At the r2SCAN level, ordered Mg$_{0.8}$Zn$_{0.2}$Ag (space group P4/mmm) shows a field gradient Vzz (Zn) of -0.63 ×10²¹ V/m², a field gradient's asymmetry (Zn) of 0.00, a quadrupole coupling size (Zn) of 1.86 MHz and a highest NQR line (Zn) of 0.559 MHz.
According to r2SCAN, Fe$_2$RuPt$_8$ (space group C2/m) has a mean Bader basin volume (Fe) of 9.6 Å³, a mean Bader basin volume (Ru) of 13.3 Å³ and a mean Bader basin volume (Pt) of 16.3 Å³.
According to r2SCAN, Ni$_2$RhPt (space group I$\bar{4}$m2) has a plasma frequency of 4.70 eV, a rms Fermi velocity of 3.45 ×10⁵ m/s, a resistivity times mean free path of 9.06 ×10⁻¹⁶ Ω m², a lowest plasma frequency of 4.01 eV, a highest plasma frequency of 5.01 eV and a resistivity times mean free path along best axis of 8.06 ×10⁻¹⁶ Ω m².
At the r2SCAN+SOC level, DyCuGe (space group P63mc) (remark: The undoped crystal's own electrons and holes change the coefficient by 10 μV/K or more up to 10²¹ per cm³ at 300 K, up to 10²¹ at 600 K and up to 10²¹ at 900 K, and the second set's often at heavier doping and lower temperature too. Those values, of which some even have their sign reversed, hang on the overlap, and on giving electrons and holes the same relaxation time. r2SCAN can close a real gap. In the DFT code and without spin-orbit coupling, HSE06 gives these bands no gap) shows a undoped carriers of each sign (300 K) of 5.8e+20 per cm³, a undoped carriers of each sign (600 K) of 6.4e+20 per cm³ and a undoped carriers of each sign (900 K) of 7.3e+20 per cm³.
At the r2SCAN level, Ta$_2$V$_4$Ge$_3$N$_3$ (space group C2/c) shows a sizes of spin moments (with spin-orbit coupling, V) of 0.94 μB.
According to r2SCAN, Y$_2$Ir$_3$Ge (space group P6$_3$/mmc) has a field gradient Vzz (Y) of 1.33 ×10²¹ V/m², a field gradient's asymmetry (Y) of 0.00, a field gradient Vzz (Ge) of -3.96 ×10²¹ V/m², a field gradient's asymmetry (Ge) of 0.00, a quadrupole coupling size (Ge) of 18.8 MHz and a highest NQR line (Ge) of 3.13 MHz.
Measurements on NiO (Fm-3m) find a shear modulus of 84 GPa (298 K, fully dense) and a Young's modulus of 231.9 GPa (single crystal, 298 K). According to r2SCAN+U, cubic NiO has a shear modulus of 108 GPa and a Young's modulus of 277 GPa.
At the r2SCAN+SOC level, n-type carriers in ordered Hg$_{0.5}$Cd$_{0.5}$Te$_{0.5}$S$_{0.5}$ (space group R3m) (remark: The undoped crystal's own electrons and holes change the coefficient by 10 μV/K or more up to 10¹⁹ per cm³ at 300 K, up to 10¹⁹ at 600 K and up to 10¹⁹ at 900 K, and the second set's often at heavier doping and lower temperature too. Those values hang on the gap, and on giving electrons and holes the same relaxation time. r2SCAN can close a real gap. HSE06 gives these bands a gap of 0.04 eV) shows a Seebeck coefficient at 900 K (doping 1e+18 per cm³) of -23 μV/K, a Seebeck coefficient at 900 K (doping 1e+19 per cm³) of -50 μV/K and a Seebeck coefficient at 900 K (doping 1e+20 per cm³) of -83 μV/K.
According to r2SCAN+rVV10, the (100) surface of ZnGeAs2 (space group Pbam) has a surface ionization energy of 4.80 eV.
According to r2SCAN+rVV10, La$_6$ZnSe$_5$ (space group C2/m) has a mean Bader charge (La) of 1.52 e, a mean Bader charge (Zn) of -1.70 e and a mean Bader charge (Se) of -1.48 e.
According to HSE06, Pb$_4$CdTe$_5$ (space group I4/mmm) (ε$_{biax}$ = -2% in the (001) plane) has a calculated smallest direct gap of 1.278 eV, an energy relative to the unstrained cell of 10.28 meV/atom and a mean in-plane stress, positive in tension of -2.557 GPa.
According to r2SCAN, Zr$_5$Sb$_3$S (space group P6$_3$/mcm) has a states at Fermi level with spin-orbit coupling of 0.50 per eV per atom.
At the r2SCAN level, LiRhGa5 (space group P4/mmm) shows a permittivity at 633 nm (ε1) of -8.5 and a permittivity at 633 nm (ε2) of 26.
According to PBEsol, the (11$\bar{2}$0) facet of TiFe$_8$Ru$_2$Si$_9$ (space group R$\bar{3}$m) (NM calculation) has a surface energy of 2.18 J/m².
According to r2SCAN, the (110) surface of Ni3Cu (space group Pm-3m) (ending in 2 Ni over NiCu) has a work function of 4.25 eV.
At the r2SCAN+rVV10 level, NaF(100) [Fm$\bar{3}$m] deposited on In$_2$O$_3$(100) [Ia$\bar{3}$] shows a shortest distance across of 2.11 Å.
At the r2SCAN+rVV10 level, CsCe$_2$CuSeS$_3$ (space group Cmcm) shows an electron density of states mass of 0.99 m_e, an effective density of conduction states at 300 K of 2.5e+19 per cm³, a distance to the next conduction band of its spin of 0.00 eV, a hole density of states mass of 30 m_e, an effective density of valence states at 300 K of 4.1e+21 per cm³ and a distance to the next valence band of its spin of 0.00 eV.
At the r2SCAN+rVV10 level, K3GaS3 (space group P21/c) shows a highest phonon frequency of 391 cm-1, a highest longitudinal phonon frequency at gamma of 391 cm-1, a mean phonon frequency of 162 cm-1, a Debye temperature of the mean phonon frequency of 311 K, a widest phonon gap of 40 cm-1 and a zero point energy of 30.2 meV/atom.
According to r2SCAN, LaPd$_4$Au$_2$ (space group I4/mmm) has an absorption of a small sphere in water (400 to 700 nm) of 16 μm²/μm³ and an absorption of a small sphere in water (700 to 1350 nm) of 5.4 μm²/μm³.
According to r2SCAN, ScPdZnAl (space group F-43m) has a states at the Fermi level per eV per atom of its element (Sc 3d) of 0.78, a states at the Fermi level per eV per atom of its element (Pd 4d) of 0.19, a states at the Fermi level per eV per atom of its element (Zn 3d) of 0.015 and a states at the Fermi level per eV per atom of its element (Al 3p) of 0.36.
At the r2SCAN level, BaPd$_4$Ga$_6$ (space group P$\bar{6}$m2) shows a reflectance (450 nm) of 54 %, a reflectance (550 nm) of 68 %, a reflectance (633 nm) of 71 % and a reflectance (650 nm) of 71 %.
At the r2SCAN level, the (110) surface of TlBaSnTaO6 (space group F-43m) shows a surface ionization energy of 5.29 eV.
At the PBEsol level, Sr3PCl3 (space group Pm-3m) shows a lowest optical phonon at the zone centre (negative if imaginary) of 59.31 cm⁻¹, a mean electronic relative permittivity of 4.442, a mean lattice thermal conductivity at 300 K of 3.129 W/(m K), a mean lattice thermal conductivity at 300 K with a single isotope of each element of 3.144 W/(m K), a long-wavelength refractive index (mean over directions) of 2.108 and a birefringence (extraordinary less ordinary index) of 0.000.
According to r2SCAN shifted to the HSE06 gap+SOC, CsAgPb$_2$Cl$_6$ (space group P1) has a refractive index at 589 nm (at 30° from b) of 2.06, a refractive index at 589 nm (at 23° from a) of 2.12 and a refractive index at 589 nm (at 37° from c) of 2.14.